First-principles data

With r²SCAN-L, we obtain for S4TaTl3 [I-43m] a lattice constant a of 7.771 Å. Experimentally, it has a = 7.67 Å (diffraction). Calculations on FeNb6P2 [P-62m] with DFT (r2SCAN) yield a nearest neighbours (Nb–Fe) of 2.45 Å and a nearest neighbours (Nb–P) of 2.63 Å. Calculations on Hg3Te4Tl2 [C2/c] with r²SCAN+rVV10 yield a field gradient Vzz (Tl) of 7.66 ×10²¹ V/m² and a field gradient's asymmetry (Tl) of 0.94. With DFT (r2SCAN), we obtain for the (010) InO4V-I surface (top layer 2 O (out of 6 O), then In, a half-occupied layer of V, 4 O (out of 6 O) and In2V2O4) an outer atoms move out from slab middle (O) of 0.04 Å. With hybrid DFT (HSE06), we obtain for AlB2O6Y [R-3] a calculated least direct gap of 7.48 eV. Calculations on Co2F2O3Se [Pnma] with r²SCAN+U (remark: without LO-TO splitting) yield a highest zone-center phonon frequency of 831 cm⁻¹. With DFT (r2SCAN), we obtain for Ge3Pd2Y3 [Cmcm] a states at the Fermi level per eV per atom of its element (Y 4d) of 0.36, a states at the Fermi level per eV per atom of its element (Pd 4d) of 0.15, a states at the Fermi level per eV per atom of its element (Ge 4s) of 0.012 and a states at the Fermi level per eV per atom of its element (Ge 4p) of 0.21. With DFT (r2SCAN), we obtain for AcCu2Ge2Y [P-3m1] an electrons per atom (filled shells, Cu 3d) of 9.7, a band centre from the Fermi level (filled shells, Cu 3d) of -3.38 eV, an electrons per atom (filled shells, Ge 4s) of 1.4, a band centre from the Fermi level (filled shells, Ge 4s) of -8.78 eV, an electrons per atom (filled shells, Ge 4p) of 3.4 and a band centre from the Fermi level (filled shells, Ge 4p) of -2.53 eV. With r²SCANh, we obtain for BBi3Ge5HLaO17 [P1] a volume of 14.2 Å³ per atom. Calculations on AgCr2Se4 [Fd-3m] (up-up-down-down spin configuration) with DFT (PBEsol) yield a net magnetic moment of 0.00 μB per atom. Calculations on Cd2PI [I-42d] with r²SCAN+rVV10 yield a bulk modulus of 38 GPa. With DFT (r2SCAN), we obtain for BiAlCrO6 [P42nm] (at 300 K) a lattice thermal conductivity of 9.4 W/(m K), an isotopically pure lattice thermal conductivity of 9.4 W/(m K), a lattice thermal conductivity in 100 nm grains of 5.8 W/(m K), a lattice thermal diffusivity of 3.3 mm²/s, an isochoric heat capacity of 2.87 MJ/(m³ K) and a heat capacity weighted anharmonic linewidth percent of frequency of 1.5. Calculations on electron carriers in O8Ti3Zn2 [P4_332] with HSE06 with spin–orbit coupling yield a Seebeck coefficient at 300 K (doping 1e+18 per cm³) of -477 μV/K, a Seebeck coefficient at 300 K (doping 1e+19 per cm³) of -282 μV/K and a Seebeck coefficient at 300 K (doping 1e+20 per cm³) of -114 μV/K. Calculations on NaO5V2 [Pmmn] with r²SCAN+U yield a formation energy of -2.42 eV per atom. With DFT (r2SCAN), we obtain for orthorhombic MnCoSi [Pnma] a largest atomic moment of 3.37 μB, a magnetisation of 1.28 T, a size of the spin polarisation at Fermi level of 5 % and a lead of parallel spins over the best other order of 78 meV per magnetic atom. Experiment gives MnCoSi (Pnma) an ordered moment of 2.6 μB (TiNiSi type, for Mn). Calculations on the (031) InIr2Mg2RhY3 surface [Amm2] (top layer MgIn, then RhIr2 and, on the other side, top layer Mg, then 2 Y) with DFT (r2SCAN) yield a mean surface energy of 1.23 J/m² and a mean tensile surface stress averaged over directions of 1.9 N/m.